Simulation summary

crystal; symmetry; system; functional; remark; result; experiment
Zr2CN; Pmma; -; r²SCAN; -; "a 5.484 Å; b 3.255 Å; c 5.622 Å; calculated density 6.899 g/cm^3; mean nearest-neighbour distance 2.319 Å"; -
Cs4 Cu1 O2 Rb1 Se1; P4/mmm, tetragonal; -; HSE; -; "calculated lowest direct bandgap 2.09 eV; calculated E_gap with SO coupling 2.05 eV"; -
La1 Ni2 P2; I4/mmm, tetragonal; 7.5 GPa; r²SCAN; -; "ρ_ab (phonon-limited, 300 K) 27.38 uOhm cm; phonon contribution to the c-axis resistivity at 300 K 16.33 uOhm cm; total EPC strength λ 0.352; electron mean free path (EMFP) at 300 K 8.106 nm"; La1 Ni2 P2 (I4/mmm) at ambient pressure: resistivity = 152 μΩ cm (polycrystal, 300 K, four-probe ac)
Cd1 Mg2 Te5 Zn2; I-4m2, tetragonal; Li atom occupying a Mg lattice site; HSE; further charges may be stable; "(0/-) acceptor level above the valence band 0.12 eV; (0/-) acceptor level below the conduction band 2.21 eV"; -
ScAl(BO3)2; R-3; -; r²SCAN; -; "electron Fröhlich coupling constant 5.10; conduction-band polaron binding energy 481 meV; Frohlich coupling strength for holes 3.65; hole-polaron binding energy E_b 338 meV; polaron mass for holes 4.9 mₑ; mean LO phonon frequency ω_LO 88 meV"; -
Au6 Ca1 In1; Pm-3, cubic; -; r²SCAN; -; "5d-projected electron count per Au site in the occupied bands 9.8; band center ε_5d − E_F of occupied Au states -4.42 eV; 5s-projected electron count per In site in the occupied bands 1.4; band center ε_5s − E_F of occupied In states -5.62 eV; 5p-projected electron count per In site in the occupied bands 2.3; band center ε_5p − E_F of occupied In states -4.16 eV"; -
Br4 Cl2 Ge3; P-3m1, trigonal; +2.4% (0001) biaxial strain; GLLB-SC; -; average electron effective mass 0.51 mₑ; -
F6 Fe1 Ge1; R-3, rhombohedral; -; PET-OMat-S (machine-learned potential); -; lowest Γ-point phonon frequency excluding acoustic modes (imaginary reported as negative) 93.05 cm⁻¹; -
Fe2 O9 Sn1 Sr3; P-3m1, trigonal; -; r2SCAN+U; -; "absorption cross section per unit volume of a small sphere in water from 400 to 700 nm 14 μm²/μm³; absorption cross section per unit volume of a small sphere in water from 700 to 1350 nm 13 μm²/μm³"; -
AgCuIn2Te4; I-42m; at 300 K; r2SCAN+rVV10; -; "median phonon MFP for thermal transport 110 nm; median group speed of heat-conducting phonon modes 1.7 km/s; median lifetime of the phonons responsible for heat conduction 50 ps"; -
Au4 Mg7 Sr3; C2/m, monoclinic; -; r²SCAN; -; Fermi-level density of states 0.53 per eV per atom; -
Br6 Ca2 Cd1; C2/m, monoclinic; -; r2SCAN+rVV10; -; atomic volume 31.0 A^3/atom; -